DFT results

| Compound | Space group | Case | Method | Result | observed |
|---|---|---|---|---|---|
| Ca$_2$TiIrO$_6$ | P2$_1$/c | - | HSE06 | calculated direct gap E$_g$^dir 1.17 eV | - |
| Li$_2$ZnSiSe$_4$ | I-4 | - | r²SCANh | calculated direct gap E$_g$^dir 3.89 eV; calculated SOC-corrected band gap 3.80 eV; calculated density 3.88 g/cc; decomposition energy (negative if stable) -15 meV atom⁻¹ | - |
| RbBC4N4 | I41/a | - | HSE06 | calculated direct gap E$_g$^dir 7.27 eV; calculated SOC-corrected band gap 7.22 eV | - |
| Ba$_3$U$_2$VS$_9$ | P-3m1 | - | r²SCAN+rVV10 | calculated direct gap E$_g$^dir 0.68 eV; calculated SOC-corrected band gap 0.47 eV | - |
| LaAuOSe | P2$_1$ | - | HSE06 | calculated direct gap E$_g$^dir 2.14 eV | - |
| Rb$_3$Sb$_2$Br$_9$ | P-3m1 | at the r2SCAN+rVV10 geometry | evGW0 | calculated direct gap E$_g$^dir 3.29 eV | optical gap = 2.48 eV (at an unstated temperature) |
| LaGaN$_2$ | P3$_1$21 | - | r2SCAN | calculated direct gap E$_g$^dir 3.26 eV | - |
| LiYSe$_2$ | R-3m | - | HSE06 | calculated direct gap E$_g$^dir 3.66 eV; calculated SOC-corrected band gap 2.28 eV; calculated spin-orbit-corrected direct band-gap energy 3.57 eV | - |